Compound	Symmetry	System	Method	Remark	Result	observed
Ag3I2Cl	R3m, No. 160	-	r²SCAN+D4	-	conduction-band effective mass 0.25 m_0	-
HfPt2Se6	C2/m, No. 12	2D form, 1L	HSE06@PBE	-	E_vac − E_VBM 5.53 eV	-
zinc-blende GaP	F-43m	-	PBEsol+D3(BJ)	-	volume per atom 19.6 Å³ per atom	volume = 20.24 Å³/atom (diffraction)
Cs2HfCl6	Fm-3m, No. 225	-	DD-r²SCANH with spin-orbit coupling	-	theoretical bandgap energy 7.27 eV	optical gap = 5.6 eV (powder, photoluminescence excitation maximum of the intrinsic 375 nm emission)
Tl3Ag2BiTe4	C2/m	-	r2SCAN	-	clamped-ion dielectric permittivity ε(∞) 16.65	-
MgGeO3	R-3c	-	PBEsol+D3(BJ)	-	volume per atom 10.6 Å³ per atom	MgGeO3 (C2/c): volume = 10.88 Å³/atom (293 K, diffraction)
LiPbP3O9	P-1	-	r2SCAN	-	r2SCAN electronic dielectric constant 2.89	-
MoWC2	Pmc21	2 + 2 superlattice	PBEsol	-	near-Fermi-level density of states (DOS, window half-width ≈ 0.4 eV) 0.189 states/eV per atom	-
ordered Mg0.5Zn0.5SiN2	P21, No. 4	(001) in-plane biaxial strain of +1.5%	PBEsol	-	theoretical bandgap energy 3.53 eV	-
Pa5AlSb3	P63/mcm	-	r²SCAN+rVV10	-	net spin moment 0.13 μ_B/atom	-
Ge3N4	P63/mmc, No. 194	-	r2SCAN	-	calculated density 5.69 g/cm3; E_hull (compound itself excluded from the hull) 301 meV/atom; cohesive energy (E_coh) 4.26 eV per atom	Ge3N4 (rhombohedral, R-3): density = 5.25 g/cm³ (pycnometry)
KI	Fm-3m	at 1 GPa	PET-OMAD-S (machine-learned potential)	without LO-TO splitting	ω_max(Γ) 112 cm^-1	KI (Fm-3m): highest zone-centre phonon = 101 cm⁻¹ (film, far-infrared transmission)